{"compound": "perovskite LuGaO3", "space_group": "Pnma", "system": "temperature: 300", "method": "r²SCAN", "lattice thermal conductivity along c at 300 K by the Boltzmann equation in r2SCAN [W/(m K)]": 6.23}
{"compound": "AlAu3Mn", "space_group": "P21/m", "method": "r2SCAN+rVV10", "density of states within about 0.2 eV of the Fermi level [states/eV per atom]": 0.260, "spin polarisation near the Fermi level [%]": -9.35, "largest spin moment on one atom [μB]": 4.211}
{"compound": "Ca2N", "space_group": "R-3m", "method": "LDA", "density of states within about 0.4 eV of the Fermi level [states/eV per atom]": 0.310}
{"compound": "wurtzite AlP", "space_group": "P63mc", "method": "r²SCAN", "strongest infrared line [cm-1]": 438, "strongest infrared line's intensity [km/mol]": 652, "total infrared intensity [km/mol]": 1025, "highest polar longitudinal frequency [cm-1]": 498, "expt.": "AlP (zincblende, F-43m): zone-centre LO phonon = 62.1 meV"}
{"compound": "Cu2MoNi4Pb", "space_group": "I-4m2", "method": "r²SCAN", "density [g/cm³]": 9.86, "energy above competing phases [meV/atom]": 73, "cohesive energy [eV/atom]": 4.31, "states at Fermi level [per eV per atom]": 0.60}
{"compound": "C16H13F6N5O", "space_group": "P1", "method": "r2SCAN+rVV10", "energy of formation [eV per atom]": -0.4}
{"compound": "Ni2PtTa", "space_group": "Cmcm", "method": "r²SCAN", "unscreened plasma energy of free electrons [eV]": 3.37, "least unscreened plasma energy over polarisations [eV]": 2.89, "lowest plasmon [eV]": 15.18, "sunlight absorbed by an opaque piece [%]": 41, "daylight through a 10 nm film [%]": 13, "width of hyperbolic range [eV]": 0.00}
{"compound": "Bi2GaNiO6", "space_group": "R3", "method": "r²SCAN", "net moment [μB per atom]": 0.0}
{"compound": "GdO4V", "space_group": "I41/a", "method": "r²SCAN", "bulk modulus [GPa]": 151, "expt.": "GdO4V (I41/amd): bulk modulus = 114.6 GPa (powder, ultrasonic measurements)"}
{"compound": "AsRuTe", "space_group": "P21/c", "system": "I_{Te} center, at the chemical potential limit most favorable to the defect", "method": "r2SCAN with HSE06 band edges", "remark": "further charges may be stable", "formation energy with Fermi level in mid gap [eV]": 1.28}
{"compound": "TiNi12Ge3", "space_group": "P4/mmm", "method": "r²SCAN", "reflectance (450 nm) [%]": 59, "reflectance (550 nm) [%]": 63, "reflectance (633 nm) [%]": 69, "reflectance (650 nm) [%]": 69}
{"compound": "defect chalcopyrite Ga2Te4Zn", "space_group": "I-4", "system": "temperature: 300, grain: 20", "method": "Boltzmann equation in PET-MAD, on a structure that the potential relaxed and DFT didn't", "mean lattice thermal conductivity at 300 K by the Boltzmann equation in a learned potential [W/(m K)]": 6.13, "lattice thermal conductivity in its best direction at 300 K by the Boltzmann equation in a learned potential [W/(m K)]": 6.80, "lattice thermal conductivity in its worst direction at 300 K by the Boltzmann equation in a learned potential [W/(m K)]": 5.79, "ratio of the best direction's lattice thermal conductivity to the worst's at 300 K by the Boltzmann equation in a learned potential": 1.17, "mean lattice thermal conductivity with one isotope of each element at 300 K by the Boltzmann equation in a learned potential [W/(m K)]": 6.30, "mean width of the phonons, as a share of their frequency, at 300 K by the Boltzmann equation in a learned potential [%]": 0.80}
{"compound": "SnO2 (110)/Na3OCl (110) interface, coincidence cell 2", "method": "r2SCAN+rVV10", "work of separation [J/m²]": 0.662, "shortest distance across [Å]": 2.26, "interface dipole [eV]": 2.65}
{"compound": "BHf5N4", "space_group": "I4/m", "system": "P = 1.5 GPa", "method": "PBEsol", "lowest optical phonon at the zone centre (negative if imaginary) [cm⁻¹]": 128.9}
{"compound": "As2BeCs4", "space_group": "R-3m", "method": "PBEsol", "remark": "doubtful", "static permittivity": 9}
{"compound": "Cl7Cs2Pb2Rb", "space_group": "I4/mmm", "method": "r2SCAN+rVV10", "energy of formation [eV per atom]": -1.9}
{"compound": "Li2B2O4(OH)4", "space_group": "P21/c", "method": "r2SCAN+rVV10", "mean Bader basin volume (Li) [Å³]": 2.9, "mean Bader basin volume (H) [Å³]": 1.8, "mean Bader basin volume (B) [Å³]": 1.2, "mean Bader basin volume (O) [Å³]": 14.1}
{"compound": "AlMoO7V", "space_group": "Pnma", "system": "negative charge carriers (e⁻)", "method": "HSE06 with spin–orbit coupling", "highest power factor over relaxation time (300 K) [×10¹⁰ W/(m K² s)]": 10, "highest power factor over relaxation time (600 K) [×10¹⁰ W/(m K² s)]": 13, "highest power factor over relaxation time (900 K) [×10¹⁰ W/(m K² s)]": 13}
{"compound": "O5STe", "space_group": "P-1", "method": "HSE06", "energy of formation [eV per atom]": -1.1}
{"compound": "CaF2 (110)/Ag2GeO3 (001) interface", "method": "r2SCAN+rVV10", "work of separation [J/m²]": 0.85, "shortest distance across [Å]": 2.22, "interface dipole [eV]": -1.20}
{"compound": "amorphous La56Hf44 oxynitride with 13% N", "method": "r2SCAN+rVV10", "remark": "a learned potential made the glass; this method failed its lab check; its conductivities tend to be low", "Allen-Feldman thermal conductivity at 300 K [W/(m K)]": 0.730, "thermal diffusivity at 300 K [mm²/s]": 0.332}
{"compound": "Ba3V4O13", "space_group": "C2/c", "system": "V 2p core level, reference: vanadium, in space group 229", "method": "r²SCAN", "binding energy from the valence band top [eV]": 514.35, "binding energy shift [eV]": 2.25, "initial state part of the shift [eV]": -0.07, "screening part of the shift [eV]": 2.33}
{"compound": "GeLa6S2Se3", "space_group": "C2/m", "method": "r2SCAN+rVV10", "band centre from the Fermi level (filled shells, Ge 4p) [eV]": -1.50, "electrons per atom (filled shells, Se 4p)": 4.5, "band centre from the Fermi level (filled shells, Se 4p) [eV]": -4.19, "electrons per atom (filled shells, S 3p)": 4.5, "band centre from the Fermi level (filled shells, S 3p) [eV]": -4.63}
{"compound": "Ba2N2Ni", "space_group": "I4/mmm", "method": "optB88-vdW", "largest spin moment on one atom [μB]": 0.919}
{"compound": "melt-quenched amorphous Se78Si8Te14", "method": "r2SCAN+rVV10", "remark": "a learned potential made the glass; this method failed its lab check; its conductivities tend to be low", "Allen-Feldman thermal conductivity at 300 K [W/(m K)]": 0.129, "thermal diffusivity at 300 K [mm²/s]": 0.106}
{"compound": "Ag6GeO8S", "space_group": "I41/amd", "system": "free holes", "method": "r2SCAN with spin–orbit coupling", "remark": "The undoped crystal's own electrons and holes change the coefficient by 10 μV/K or more up to 10²⁰ per cm³ at 300 K, up to 10²⁰ at 600 K and up to 10²¹ at 900 K, and the second set's often at heavier doping and lower temperature too. Those values, of which some even have their sign reversed, hang on the gap, and on giving electrons and holes the same relaxation time. r2SCAN can close a real gap. HSE06 gives these bands a gap of 0.78 eV", "Seebeck coefficient at 300 K (doping 1e+18 per cm³) [μV/K]": -42, "Seebeck coefficient at 300 K (doping 1e+20 per cm³) [μV/K]": 125, "Seebeck coefficient at 300 K (doping 1e+21 per cm³) [μV/K]": 34}
{"compound": "NiTh", "space_group": "Pnma", "method": "r²SCAN", "resistivity times mean free path along worst axis [×10⁻¹⁶ Ω m²]": 26.0, "spin polarisation of current [%]": -13}
{"compound": "Ba3VO6", "space_group": "Cmc21", "method": "r2SCAN+U", "computed least direct gap [eV]": 0.59}
{"compound": "AgB2K2LaO6", "space_group": "P21/c", "method": "r²SCAN", "density [g/cm³]": 4.17, "energy above competing phases [meV/atom]": 50, "cohesive energy [eV/atom]": 5.57}
{"compound": "BaGaSb3Sn", "space_group": "P21/m", "system": "neutral v_{Sb} center (next to 2 Ba, 3 Ga and 1 Sn), pure-element reservoirs, 24-atom supercell", "method": "r²SCAN", "defect formation energy [eV]": 1.7}
{"compound": "BeSeTe2Zn2", "space_group": "P3m1", "method": "HSE06", "computed smallest direct gap [eV]": 1.876}
{"compound": "ordered Ga0.5Al0.5Se", "space_group": "P-6m2", "method": "LDA", "remark": "doubtful", "mean electron mass [electron masses]": 0.57}